Computed values

hexagonal C₃GaTa₄ (space group P6₃/mmc) by r2SCAN => Drude plasma frequency 4.03 eV, root-mean-square Fermi velocity 5.17 ×10⁵ m/s, λ × ρ0 17.0 ×10⁻¹⁶ Ω m², min. plasma freq. 3.69 eV, max. plasma freq. 4.20 eV, figure of merit ρλ along the optimal transport axis 15.7 ×10⁻¹⁶ Ω m²
monoclinic C₄H₉PO₄S (space group Pc) by r²SCAN+D3(BJ) => average electron effective mass 3.05 m_0
monoclinic manganese tungsten oxide (space group P2/c) by optB86b-vdW => site-resolved spin magnetic moment of Mn 3.90 Bohr magnetons; vs experiment: ordered moment 4.6 μB (for Mn, at a low temperature, by neutron powder diffraction, on a polycrystal)
monoclinic MgNSn (space group C2/m) by r²SCAN+rVV10 => imaginary part of the interband dielectric function at 0.5 eV 21, imaginary part of the interband dielectric function at 0.75 eV 24, imaginary part of the interband dielectric function at 1 eV 15, imaginary part of the interband dielectric function at 1.25 eV 9.9, imaginary part of the interband dielectric function at 1.5 eV 6.6, imaginary part of the interband dielectric function at 2 eV 5.4
Hf2SSeTe2 (space group Pmm2), at 1.5 GPa by MACE-MPA-0 (machine-learned potential) => mean atomic volume 28 Å3/atom
orthorhombic F₇ThTl₃ (space group Cmcm) by r2SCAN => u_rms(F) along a at 298 K 0.161 Å, u_rms(F) along b at 298 K 0.152 Å, square root of the c-axis mean-square displacement (MSD) of F at 298 K 0.137 Å
GaAsSb (87.5% Sb)/In₀.₈₇₅Ga₀.₁₂₅As₀.₅₆₂₅Sb₀.₄₃₇₅ heterostructure on GaSb(001) by HSE06 + SOC => conduction band offset of In₀.₈₇₅Ga₀.₁₂₅As₀.₅₆₂₅Sb₀.₄₃₇₅ with respect to GaAs₀.₁₂₅Sb₀.₈₇₅ -0.482 eV, valence band offset of GaAs₀.₁₂₅Sb₀.₈₇₅ with respect to In₀.₈₇₅Ga₀.₁₂₅As₀.₅₆₂₅Sb₀.₄₃₇₅ 0.142 eV, calculated energy gap of GaAs₀.₁₂₅Sb₀.₈₇₅ 0.438 eV, calculated energy gap of In₀.₈₇₅Ga₀.₁₂₅As₀.₅₆₂₅Sb₀.₄₃₇₅ 0.098 eV
orthorhombic GeIn₃Sc₄ (space group Pmm2) by r2SCAN => ρλ along the worst axis 26.0 ×10⁻¹⁶ Ω m²
triclinic In₄O₁₂Sn₃ (space group P1), substitutional aluminum impurity at the tin site (Al_Sn), 1a position (0.4, 0.69, 0.86), optimal growth conditions for forming this defect by r²SCAN with HSE06 band edges => defect formation energy of the +3 charge state for EF at the valence band edge -0.83 eV, defect formation energy of the 0 charge state for EF at the valence band edge 1.93 eV, defect formation energy of the -1 charge state for EF at the valence band edge 3.31 eV
orthorhombic CoF₆FrMg (space group Imma) by r²SCAN+U => enthalpy of formation -3.0 eV per atom
tetragonal Ir₂O₆Ru (space group P4₂/mnm) by r2SCAN => calculated E_gap 0.0 eV
trigonal GeIKO₆ (space group P312) by PBEsol => bulk modulus 59 GPa